Calculated properties

[r2SCAN] Ti4Mo2CN in P-3m1: E_form = -0.68 eV per atom
[r2SCAN+D4] Li2ZnO2 in P4_2/nmc: magnetic moment = 0.00 μ_B/atom
[r2SCAN+U] GdVO4 in I41/amd: density ρ = 5.48 g cm⁻³, signed distance to the hull of all other phases (positive above) = -216 meV atom⁻¹ [measured: density = 5.48 g/cm³ (zircon, single crystal)]
[PBE] AuPd2Sn in P-6m2: E_form = -0.13 eV per atom
[PBEsol] HfSiC2 in P3m1, +1.6% biaxial strain in the (0001) plane: cell parameter a = 3.419 angstrom, unit-cell edge length c = 5.220 angstrom, density ρ = 7.248 g cm⁻³, mean nearest-neighbour distance = 1.951 angstrom, minimum first-shell coordination distance d_min of C = 1.845 angstrom, longest center-to-vertex distance in the C coordination polyhedron = 2.233 angstrom
[r2SCAN] Li2Mn2Hg13O3 in Cm: cell volume per atom = 20.2 Å³/atom
[r2SCAN] IrPt2B2 in P6_3/mmc: E_form = -0.24 eV per atom
[PBEsol] ZrWGe2 in P-6m2: lowest optical phonon frequency at Γ (imaginary shown as negative) = 132.4 cm^-1
[r2SCAN] PbGeF6 in R-3: E_form = -2.69 eV per atom
[GFN1-xTB (tight binding)] white tin (tin): lowest optical phonon frequency at Γ (imaginary shown as negative) = -54.48 cm^-1
[MEAM (force field)] lithium in Fm-3m, +2.4% biaxial strain in the (110) plane: ΔE vs. the undeformed cell = 1.978 meV atom⁻¹, average in-plane stress (σxx + σyy)/2 (tensile > 0) = 0.610 GPa
[r2SCAN+rVV10] Cs2HgF4 in I4/mmm: density ρ = 5.91 g cm⁻³, signed distance to the hull of all other phases (positive above) = -5 meV atom⁻¹, atomisation energy per atom = 3.29 eV per atom
[LDA] NbGa3 in I4/mmm: DOS near EF (about ±0.2 eV) = 0.158 states/eV per atom, mean Fermi speed = 3.569 10⁵ m/s
[RPBE] GdNiSb2 in P4/nmm, (1 1 2) face: E_ads(H) from RPBE = -0.38 eV, E_ads(N) from RPBE = 0.26 eV, DFT-RPBE ΔΔE_ads(H − N) = -0.64 eV
[PBE] GaBP2 in P-4m2: electron effective mass = 0.25 m₀
[r2SCAN+rVV10] mercuric bromide in Pnma: cell volume per atom = 31.3 Å³/atom [measured: HgBr2 (Cmc21): volume = 32.73 Å³/atom (diffraction)]
[r2SCAN] LiPt2O3 in R-3m: density ρ = 8.87 g cm⁻³, atomisation energy per atom = 4.37 eV per atom
[r2SCAN+rVV10] CaBeGe in P4/nmm: E_form = -0.46 eV per atom
[r2SCAN+rVV10] Nb4C3 in Pm-3m: density ρ = 7.73 g cm⁻³, signed distance to the hull of all other phases (positive above) = 177 meV atom⁻¹, atomisation energy per atom = 7.69 eV per atom, DOS at EF = 0.60 per eV per atom
[PBE] Cs3KRb2Cl3Br3 in Cmm2 (remark: doubtful): hole effective mass (harmonic mean over directions) = 1.678 m₀
[PET-MAD-S 1.6 (machine-learned potential)] body-centered cubic potassium, at 2 GPa: cell volume per atom = 53.7 Å³/atom [measured: K (Im-3m) at ambient pressure: volume = 75.62 Å³/atom (diffraction)]
[PBEsol] AlB2-type HfB2 in P6/mmm, at 2.5 GPa: cell parameter a = 3.119 angstrom, unit-cell edge length c = 3.442 angstrom, density ρ = 11.46 g cm⁻³, mean nearest-neighbour distance = 2.031 angstrom, minimum first-shell coordination distance d_min of B = 1.801 angstrom, longest center-to-vertex distance in the B coordination polyhedron = 1.801 angstrom [measured: HfB2 (C32, P6/mmm) at ambient pressure: a = 3.14, c = 3.47 Å; HfB2 (P6/mmm) at ambient pressure: density = 11.01 g/cm³]
[r2SCAN] Lu3AuO4 in Cmcm: theoretical band gap = 2.05 eV
[r2SCAN+rVV10] Sr2AcCu3O6 in C2/m: cell volume per atom = 13.5 Å³/atom
[r2SCAN] Rb2NiVF6 in Fm-3m: magnetic moment = 0.50 μ_B/atom
[PBE] Ba2ZrTiO6 in P4mm: theoretical band gap = 2.37 eV [measured: Ba2ZrTiO6 (alloy, Pm-3m): band gap = 3.3 eV (diffuse reflectance)]
[r2SCAN] KLiBeF4 in P63: density ρ = 2.32 g cm⁻³, signed distance to the hull of all other phases (positive above) = -6 meV atom⁻¹, atomisation energy per atom = 4.72 eV per atom
[PBEsol+SOC] YIr2Si2 in I4/mmm: DOS near EF (about ±0.2 eV) = 0.349 states/eV per atom
[r2SCAN] SrCaCo4As4 in P4/mmm: bulk modulus K = 80 GPa
[r2SCAN, of the electrons alone, at long wavelengths] Na2Al2SeS3 in Fmm2: optical index n = 2.103, birefringence = 0.172
[r2SCAN+rVV10] nickel antimony sulfide in P2_13: cell volume per atom = 17.2 Å³/atom [measured: volume = 16.95 Å³/atom (diffraction)]
[r2SCAN] V2Be3B in P6_3/mmc: density ρ = 4.35 g cm⁻³, signed distance to the hull of all other phases (positive above) = 99 meV atom⁻¹, atomisation energy per atom = 4.84 eV per atom, DOS at EF = 0.47 per eV per atom